Computed values

1. BaFe2(PO4)2 (space group #1): DFT-HSE06 largest magnitude of the magnetisation integrated over one Fe-centred atomic sphere 3.48 Bohr magnetons; vs measured: BaFe2(PO4)2 (R-3): ordered moment 5 μB (for Fe, powder neutron diffraction)
2. C8H12Li2N2O13 (space group #11): r2SCAN+rVV10 mean Bader effective charge QB of Li 0.91 e, mean Bader effective charge QB of C 1.19 e, mean Bader effective charge QB of O -1.26 e, mean Bader effective charge QB of N -1.26 e, mean Bader effective charge QB of H 0.63 e
3. La4MnOSe6 (space group P63mc): DFT-r2SCAN upper bound on the polarization switching barrier 138 meV per atom, polar well depth ΔE per atom (upper bound) 138 meV per atom, upper bound on the ideal switching field 99.4 MV/cm, excess energy of the non-polar reference phase over the polar crystal 138 meV per atom
4. Fr2LiAlP2 (space group Ibam): r2SCAN+SOC energy separation of the spin-split valence bands 0.00 meV, spin-splitting coefficient αVB 0.00 eV Å, conduction-band spin splitting 0.00 meV, conduction-band spin-splitting coefficient α 0.00 eV Å
5. tetragonal Cr2B: DFT-r2SCAN N(EF) 0.71 per eV per atom
6. Mg3Pt2Cd2 (space group #166), keeping the Mg3Pt2In2 lattice: PET-OMat-S (machine-learned potential) bulk modulus 78 GPa
7. olivine LiMgPO4: r2SCAN0 calculated direct gap Eg^dir 8.98 eV
8. ZnGa2STe3 (space group #1): DFT-PBEsol V/N 27.3 Å^3/atom
9. ScAu4Sn (space group #191): HSEsol V/N 18.8 Å^3/atom
10. amorphous Al66B23Si11 oxide: r2SCAN with HSE06's shift (remark: a learned potential made the glass) calculated optical band gap Eg from the Tauc plot 6.091 eV, index of refraction (n) for 633 nm light 1.623
11. glassy Sn0.5In0.25Zn0.25O1.625: r2SCAN+rVV10 (remark: a learned potential made the glass; this method failed its lab check; its conductivities tend to be low) vibrational thermal conductivity at 100 K in the Allen–Feldman model 0.443 W m-1 K-1, vibrational thermal conductivity at 150 K in the Allen–Feldman model 0.581 W m-1 K-1, vibrational thermal conductivity at 200 K in the Allen–Feldman model 0.676 W m-1 K-1, vibrational thermal conductivity at 250 K in the Allen–Feldman model 0.742 W m-1 K-1, vibrational thermal conductivity at 400 K in the Allen–Feldman model 0.845 W m-1 K-1, vibrational thermal conductivity at 500 K in the Allen–Feldman model 0.875 W m-1 K-1
12. BaSnS2 (space group Pm): r2SCAN+rVV10 Ba-projected mean phonon frequency 92 cm^-1, Sn-projected mean phonon frequency 103 cm^-1, S-projected mean phonon frequency 197 cm^-1